MgCuLiS2 (#156) by r2SCANh => formation energy per atom -1.20 eV/atom
ZrHfO2 (#157) by DFT (r2SCAN) => D_calc 9.90 g/cm3, decomposition energy (negative if stable) 37 meV per atom, atomisation energy per atom 7.28 eV/atom, density of states at the Fermi level 0.01 per eV per atom
Sn3Ni2As3 (#148) by DFT (r2SCAN) => formation energy per atom -0.15 eV/atom
C49 zirconium disilicide by DFT (r2SCAN) => electrical resistivity at 300 K 17.1 μΩ·cm; vs lab value: resistivity = 35 μΩ cm (295 K)
Si5H4 (#44) by DFT (r2SCAN) => electron density-of-states effective mass 1.12 m0, lightest principal electron mass 0.13 m0, largest principal value of the conduction-band effective mass tensor 4.04 m0, energy separation to the next conduction band at the CBM 0.60 eV, DOS effective mass md* for holes 0.96 m0, hole effective mass in the lightest direction 0.16 m0
PtMnO3 (#44) by DFT (r2SCAN) => formation energy per atom -1.10 eV/atom
Cu2AsO4F (#15) by DFT (r2SCAN) => volume per atom 12.2 Å3/atom
SnCu2K6As4 (#23) by DFT (r2SCAN) => formation energy per atom -0.42 eV/atom
Na2HfO3 (sodium hafnate) (#12) by DFT (r2SCAN) => ε∞ 3.27
BaClF (barium fluorochloride) (#62) by r2SCAN0 => volume per atom 22.5 Å3/atom; vs lab value: BaClF (P4/nmm): volume = 23.25 Å³/atom (diffraction)
fcc iridium (#225) by RPBE => calculated VBM–CBM gap 0.00 eV; vs lab value: band gap = 0 eV (fcc, a metal, no gap)
Mn(HCO3)2 (manganese(II) bicarbonate) (#61) by PBEsol+DMFT at 600 K => smaller of the magnetic-ion shares of the valence and conduction band edge states in DMFT, taken as 0 when no gap exists or a wide band sets it 4 %, DMFT average long-lived local moment per Mn atom 4.9 μ_B
Be2PtZr (#225) by DFT (r2SCAN) => bulk modulus 172 GPa
FeCrO5P (#15), transition: Néel by r2SCAN+U fit to orders, mean field => mean-field Néel temperature T_N from energy mapping 148 K
calcite-type cadmium carbonate, under uniaxial strain of +0.75% in the [0001] direction by optB88-vdW => volume per atom 11.8 Å3/atom; vs lab value: unstrained CdCO3 (R-3c): volume = 11.39 Å³/atom (diffraction)
Fe3O5 (Cmcm) by r2SCAN+U => highest magnetic moment on any atom 3.87 μ_B, saturation magnetic polarisation Js 0.00 T, absolute spin polarisation at the Fermi level 0.0 %, FM stabilisation energy against the most favourable competing order -132 meV per magnetic atom
AlCdS2Cl (#10) by WC => calculated minimum vertical band gap 1.655 eV
SnTi2PbO6 (101) surface (#12) by r2SCAN+rVV10 => specific surface energy 0.54 J m-2
Zn2Ni3O8 (#186), neutral point defect Ni_Zn (6-fold site), 26-atom host supercell by DFT (r2SCAN) => avg. 1NN radial relaxation around the defect (+ outward, − inward) -0.057 Å, maximum atomic displacement in the host lattice 0.076 Å
HgTiO3 (R3c) by DD-r2SCANH with spin-orbit coupling => excess of the smallest direct bandgap over the fundamental bandgap at the DD-r2SCANH level 0.00 eV
Ba2LuNbO6 (C2/m), gap: HSE06, wavelength: 589, thickness: 500 by an independent-particle absorption spectrum (r2SCAN, shifted to HSE06's gap) => calculated blueshift of the optical absorption onset from the electronic band gap 0.00 eV, difference in optical absorption threshold between polarizations 0.00 eV, linear absorption coefficient at a wavelength of 589 nm 0.00 per μm, maximum theoretical power conversion efficiency (PCE) of a solar absorber layer 500 nm thick 0.0 %, index of refraction at 589 nm 2.12, optical birefringence at 589 nm 0.001
A-type yttrium oxide, at a pressure of 10 GPa by GW (G₀W₀@PBE) => calculated minimum vertical band gap 6.286 eV; vs lab value: Y2O3 (Ia-3) at ambient pressure: band gap = 5.6 eV (approximate)
rhombohedral Al4C3 (R-3m), at 8 GPa by DFT (PBEsol) => ΔV/V0 -4.343 %
TlI (thallium iodide), sheet, both in-plane lattice constants changed by +3% by DFT (PBEsol) => calculated minimum vertical band gap 2.634 eV